Simulation summary

Cr1 F6 Ga1 In1 (C2, no. 5)
functional: r²SCAN+U and HSE06
remark: signs depend on the cell's orientation
piezoelectric stress coefficient (e14): -0.04 C/m²
piezoelectric stress coefficient (e16): 0.10 C/m²
piezoelectric stress coefficient (e21): 0.31 C/m²
piezoelectric stress coefficient (e22): 0.20 C/m²
piezoelectric stress coefficient (e23): 0.24 C/m²
piezoelectric stress coefficient (e25): 0.03 C/m²

Co1 Ni1 (P4/nmm, no. 129)
functional: r²SCAN+SOC
spin magnetisation: 1.42 T
measured: Co1 Ni1 (alloy, Fm-3m): saturation moment per atom 1.235 μB (magnetic induction)

Pd1 Ra4 (P2/m, no. 10)
functional: r²SCAN+rVV10
interband ε2 (3 eV): 3.7
interband ε2 (5 eV): 1.5

La6Co2Ge (Immm)
functional: r2SCAN
states at the Fermi level: 0.48 per eV per atom